Simulation summary

Crystal, Space group, Case, lab value, Functional, Remark, Result
Ti₈ON₇, #225, -, -, isotropic Eliashberg theory in r2SCAN, -, T_c (isotropic Migdal–Eliashberg) 8.3 K
HfP₂O₆Cl₂, #164, -, -, DFT-r2SCAN, -, r²SCAN energy gap without spin-orbit interaction 5.18 eV
Cr2V4O13, P21/c, -, -, r2SCAN+U, -, modulus of elasticity in shear 33.2 GPa; E-modulus 81.1 GPa; ν 0.22; D_calc 3.13 g/cm3; bulk modulus 39.2 GPa; universal anisotropy index (5G_V/G_R + K_V/K_R − 6) 1.7
Ga₄InMgSe₈, #216, -, -, MS-PBEl, -, DOS near E_F (about ±0.4 eV) 0.207 states/eV per atom
Rh₆NbSc, #225, -, -, DFT-r2SCAN, -, modulus of elasticity in shear 131 GPa; E-modulus 333 GPa; ν 0.27; D_calc 10.8 g/cm3; bulk modulus 240 GPa; universal anisotropy index (5G_V/G_R + K_V/K_R − 6) 0.46
CrFeAlB2, Amm2, -, -, DFT-r2SCAN, -, average net Bader charge per Cr atom 0.37 e; average net Bader charge per Fe atom -0.10 e; average net Bader charge per Al atom 1.75 e; average net Bader charge per B atom -1.01 e
ZnGeAsP, #9, n-type carriers, -, r2SCAN + spin-orbit coupling, -, maximum power factor divided by relaxation time at 300 K 20 ×10¹⁰ W/(m K² s); maximum power factor divided by relaxation time at 600 K 64 ×10¹⁰ W/(m K² s); maximum power factor divided by relaxation time at 900 K 110 ×10¹⁰ W/(m K² s)
Au₃Cu₅Co₂Fe₂, #8, "(001)-plane biaxial strain: -1.5%, cell clamped out of plane", -, HSE12s, -, calculated bandgap 0.00 eV
TaSeS₂, #62, -, -, DFT-r2SCAN, -, total DOS at the Fermi energy calculated with SOC 0.17 per eV per atom
Pb2Gd2O7, Fd-3m, -, -, DFT-HSE06, -, calculated direct band gap 2.26 eV; calculated SOC-corrected band gap 2.23 eV
Si, -, "substitutional Na impurity (Na_Si), under the most favorable growth conditions for the defect", -, r2SCAN with HSE06 band edges, -, defect formation energy of the +1 charge state for E_F at the valence band edge 3.58 eV; defect formation energy of the -1 charge state for E_F at the valence band edge 5.06 eV; defect formation energy of the -2 charge state for E_F at the valence band edge 6.11 eV; defect formation energy of the -3 charge state for E_F at the valence band edge 7.92 eV
Ti₂ZrScP₂, #107, -, -, optB88-vdW, -, DOS near E_F (about ±0.2 eV) 0.753 states/eV per atom
GaAl2N3, Cc, "N on Al's site, site 4a at 0.5 0.08 0.5", -, r2SCAN with HSE06 band edges, further charges may be stable, ZPL position for hole capture by a center of charge -1 2.45 eV; E_rel (h⁺ capture at q = -1) 0.36 eV; peak emission energy E_em for hole capture at charge -1 (if radiative) 2.09 eV; emission linewidth at 300 K for hole capture by the -1 charge state 0.49 eV
Amm2 SrNb6O16(010) on P4/nmm SnO(001), -, -, -, r2SCAN+rVV10 with HSE06 band edges, -, hole barrier from SrNb₆O₁₆ into SnO -2.83 eV; electron barrier from SnO into SrNb₆O₁₆ 0.0715 eV
hexagonal Ti₂InN (0001)/cubic Ir (111), -, -, -, r2SCAN+rVV10, -, work per unit area to separate the interface into two free surfaces 6.52 J m⁻²; shortest interatomic distance across the interface 2.41 angstrom; contact potential difference Φ(Ti₂InN) − Φ(Ir) -0.71 eV
BaPdO3, P63/mmc, -, -, r2SCAN+rVV10, -, calculated bandgap 0.38 eV
CsBa2PuO5, Immm, -, -, r2SCAN shifted to the HSE06 gap, -, index of refraction along a at a wavelength of 589 nm 1.95; n_b(589 nm) 1.97; refractive index for 589 nm light polarised parallel to the c-axis 2.05
SrAuZn2Si, Fmm2, -, -, DFT-PBEsol, -, DOS near E_F (about ±0.4 eV) 0.319 states/eV per atom; ω_max(Γ) of the simulation cell 316.6 cm⁻¹; formation energy referenced to the I4mm phases of SrAuZn₃ and SrAuSi₃ -76.07 meV per atom
51R-SiC, #160, -, "density 3.218 g/cm³ (51R, 300 K); SiC (phase not stated): cohesive energy 1250 kJ/mol", DFT-r2SCAN, -, cohesive energy E_c 6.44 eV/atom; D_calc 3.22 g/cm3
AlFeLa₃S₇, #173, -, -, DFT-r2SCAN, -, average phonon frequency of the La atoms 103 cm⁻¹; average phonon frequency of the Fe atoms 132 cm⁻¹; average phonon frequency of the Al atoms 339 cm⁻¹; average phonon frequency of the S atoms 226 cm⁻¹
ZnCaF₅, #15, -, -, DFT-HSE06, -, clamped-ion dielectric permittivity ε(∞) 3.32; refractive index (RI) 1.82; birefringence magnitude 0.336; reflectance R (hν < E_g) 0.085; electronic part of the polarisability (α_el) 10.4 Å³ per formula unit
CuLiCs₂F₆, #164, -, -, r2SCAN shifted to the HSE06 gap, -, index of refraction at 589 nm for light polarized perpendicular to the c-axis 1.58; refractive index for 589 nm light polarised parallel to the c-axis 1.61
ZrHf₂Sc₂, #166, -, -, DFT-r2SCAN, -, "number of 3d electrons per scandium atom in filled states 1.8; scandium 3d band centre (filled states only, Fermi level at zero) -1.02 eV; number of 5d electrons per hafnium atom in filled states 3.1; hafnium 5d band centre (filled states only, Fermi level at zero) -1.47 eV; number of 4d electrons per zirconium atom in filled states 3.2; zirconium 4d band centre (filled states only, Fermi level at zero) -1.23 eV"
Mg₃SrSiN₄, #88, temperature: 300, -, "Boltzmann equation in PET-MAD, on a structure that the potential relaxed and DFT didn't", -, "relative coherence contribution to the lattice thermal conductivity at 300 K (BTE, machine-learned potential) 18.29 %; four-phonon scattering fraction for heat-carrying phonons at 300 K (BTE, MLIP) 4.3 %; Λ_50 at 300 K (phonon BTE, MLIP) 83.1 nm; phonon thermal conductivity along a at 300 K from the BTE with MLIP force constants 4.49 W m⁻¹ K⁻¹; bb component of the lattice thermal conductivity tensor at 300 K (BTE with MLIP force constants) 4.49 W m⁻¹ K⁻¹; lattice thermal conductivity κ_L in the c direction at 300 K from the phonon BTE with a machine learning interatomic potential 4.65 W m⁻¹ K⁻¹"
Pt₃Fe₁₃, #38, -, -, DFT-r2SCAN, -, bulk modulus B 192 GPa
PtMgSrGe₂, #119, (001)-plane biaxial strain: +1.5%, -, HSE12, -, lowest Γ-point phonon frequency excluding acoustic modes (imaginary reported as negative) 68.30 cm⁻¹
PbMo4Re2Se8, P-1, -, -, r2SCAN+rVV10, -, magnetic moment 0.00 μB per atom
Ag₃AsSe₃, #161, at the lattice parameters of Ag₃AsS₃, -, DFT-r2SCAN, -, harmonic average of the effective mass of holes over crystal directions 0.346 mₑ
MgCu₂GeTe₄, #121, holes in the valence band, -, HSE06 + spin-orbit coupling, -, Seebeck coefficient at 600 K and a carrier concentration of 1e+18 cm⁻³ 534 μV K⁻¹; Seebeck coefficient at 600 K and a carrier concentration of 1e+19 cm⁻³ 341 μV K⁻¹; Seebeck coefficient at 600 K and a carrier concentration of 1e+20 cm⁻³ 160 μV K⁻¹; Seebeck coefficient at 600 K and a carrier concentration of 1e+21 cm⁻³ 58 μV K⁻¹
PtS₂, #61, "nanosheet, 1-layer-thick film", -, TPSS, -, surface electron affinity (EA) 3.58 eV
InS, #166, -, "InS (Pnnm): highest zone-centre phonon 317.6 cm⁻¹ (single crystal, 300 K, Raman scattering)", r2SCAN+rVV10, without LO-TO splitting, highest Γ-point phonon frequency 296 cm⁻¹
SnGeS₄, -, "nanosheet, at the lattice parameters of SnGeSe₄", -, DFT-PBEsol, -, electron affinity (EA) 5.80 eV